Simulation summary

Calculations on amorphous Sb20As13Se56S11 with r2SCAN+rVV10 (remark: a learned potential made the glass) yield a harmonic specific heat at 500 K of 0.299 J g⁻¹ K⁻¹ and a harmonic specific heat at 600 K of 0.301 J g⁻¹ K⁻¹. Calculations on CeN4ThTi (space group Cmcm, no. 63) with r2SCAN+SOC yield a SOC-induced split-off energy of the valence band of 0.082 eV, a spin splitting of the valence band of 0.00 meV, an α (VB spin splitting) of 0.00 eV Å, a spin-splitting energy ΔE (CB) of 0.00 meV and a SOC-induced spin-splitting parameter α (conduction band) of 0.00 eV Å. With r2SCAN+U, we obtain for F4MnTl (space group C2/c, no. 15) a mean Bader charge on thallium atoms of 0.90 e, a mean Bader charge on manganese atoms of 2.05 e and a mean Bader charge on fluorine atoms of -0.74 e. Calculations on SrCaCrF7 (space group Pnma) with r2SCAN+U yield a μ_Cr of 2.38 Bohr magnetons. Calculations on Fm-3m ScAs(100) on I4/mmm SrO2(001) with r2SCAN+rVV10 (remark: this method failed a lab check: work of separation) yield an interfacial work of separation of 0.93 J/m2. Calculations on Sn substituting for Ti (3-fold site) in Ti8C5 (space group R-3m) (1 in 16) with optB88-vdW yield an electronic DOS in a window of about ±0.4 eV centered on the Fermi energy of 0.491 states/eV per atom. Calculations on CuPt2Zn (space group Cmmm, no. 65) with DFT (PBEsol) yield a B_0 of 215 GPa. Calculations on a manganese-on-zinc substitution in AgAsO4Zn (space group I-4, no. 82) with DD-RSH-CAM yield a charge-state transition level (1+/0) referenced to the VBM of 1.20 eV and a donor ionization energy (1+/0) of 3.64 eV. With DFT (r2SCAN), we obtain for La2In2Sn (space group C2/m) an atomic volume of 30.9 Å³ per atom. Calculations on mooihoekite (Cu9Fe9S16) with DFT (r2SCAN) yield an atomic volume of 17.4 Å³ per atom. As measured, it has a volume of 17.74 Å³/atom (diffraction). With DFT (r2SCAN), we obtain for Ca3Zn2As4 (space group C2/m) a 46 component of the elastic stiffness tensor in Voigt notation of 6.6 GPa. Calculations on K4Pu3Se8Th (space group R-3m, no. 166) with r2SCAN+rVV10 yield a mean Bader charge on potassium atoms of 0.80 e, a mean Bader charge on thorium atoms of 2.23 e, a mean Bader charge on plutonium atoms of 1.65 e and a mean Bader charge on selenium atoms of -1.30 e. Calculations on Cs2IrO12Te3 (space group C2/m, no. 12) with DFT (r2SCAN) yield a root-mean-square displacement of Cs along one axis at 0 K of 0.045 Å, a root-mean-square displacement of Ir along one axis at 0 K of 0.025 Å, a root-mean-square displacement of Te along one axis at 0 K of 0.027 Å and a root-mean-square displacement of O along one axis at 0 K of 0.058 Å. With RPA+ on r2SCAN's orbitals, we obtain for chlorine diffusing interstitially in tetragonal strontium titanium trioxide (1+ charge state) (remark: this method missed its lab check) a three-dimensional diffusion barrier of 1.70 eV. With DFT (r2SCAN), we obtain for GaLaPt2 (space group P6_3/mmc, no. 194) a principal component of the electric field gradient at the lanthanum site of -10.4 ×10²¹ V/m², a η of the EFG at La of 0.00, a La quadrupolar coupling magnitude of 51.7 MHz, a maximum lanthanum nuclear quadrupole resonance (NQR) frequency of 11.1 MHz, a principal component of the electric field gradient at the gallium site of 8.53 ×10²¹ V/m² and a η of the EFG at Ga of 0.00. Calculations on La2NbO8Ta (space group P-1, no. 2) with MS-PBEl (remark: doubtful: it includes the strain energy of another functional's geometry) yield an E_form of -3.17 eV per atom. Calculations on Zn vacancy in AgZn3GaS5 (space group P1) (site 1a at 0.01 0.79 0.41) with r2SCAN with HSE06 band edges (remark: further charges may be stable) yield an E_ZPL (electron capture, initial charge -1) of 1.82 eV, a relaxation energy E_rel (electron capture, initial charge -1) of 0.28 eV, a mean phonon energy ħω for electron capture at q = -1 of 30 meV, a Huang–Rhys factor (lower bound) for electron capture in the -1 charge state of 9.2, a classical CC-diagram barrier to nonradiative electron trapping by a defect of charge -1 of 2.17 eV and an emission peak energy for radiative electron capture in charge state -1 of 1.55 eV. With DFT (r2SCAN), we obtain for MgFeAl4 (space group Pmma) a 11 component of the elastic stiffness tensor in Voigt notation of 198 GPa, a 12 component of the elastic stiffness tensor in Voigt notation of 67.9 GPa, a 13 component of the elastic stiffness tensor in Voigt notation of 37.8 GPa, a 22 component of the elastic stiffness tensor in Voigt notation of 76.8 GPa, a 23 component of the elastic stiffness tensor in Voigt notation of 74.5 GPa and a 33 component of the elastic stiffness tensor in Voigt notation of 165 GPa. Calculations on P substituting for C (next to 4 Hf and 2 Zr) in HfZr2C3 (space group I4/mmm) (1 in 15) with MS0 (remark: doubtful: it includes the strain energy of another functional's geometry) yield a ΔE_sub of 0.02 eV. With DFT (r2SCAN), we obtain for Pd4Pt3In (space group C2/m) (remark: metallic, and in good metals electrons carry most of the heat) a Pugh's ratio B/G of 3.38, a longitudinal acoustic velocity of 4.33 km s⁻¹, a shear wave velocity of 1.99 km s⁻¹, a mean sound velocity v_m of 2.25 km s⁻¹, a Debye temperature θ_D of 268 K and a minimal lattice thermal conductivity (k_min) of 0.74 W/(m·K). With DFT (r2SCAN), we obtain for t-CPPD (Ca2P2O7·2H2O) a static k value of 6.3. Calculations on BaS3Y2 (space group P-3m1, no. 164) with vdW-DF-cx yield an electronic DOS in a window of about ±0.4 eV centered on the Fermi energy of 0.376 states/eV per atom. Calculations on P4_12_12 SiO2(101) with a P6_3/mmc Ti(0001) overlayer with r2SCAN+rVV10 with HSE06 band edges (remark: this method failed a lab check: a barrier's change between two metals on one substrate) yield an E_c − E_F at the interface of 2.08 eV and an E_F − E_v at the interface of 5.48 eV. Experimentally, Ti on SiO2 (amorphous) has a Schottky barrier for electrons of 2.7 eV (film, metal-SiO2-Si(100) tunnel diodes, oxide 2-4 nm, mean value, C-V curves). Calculations on Ge2Ni2Sc (space group I4/mmm, no. 139) with DFT (r2SCAN) yield a length of lattice vector a of 3.895 Å and a lattice parameter c of 9.811 Å.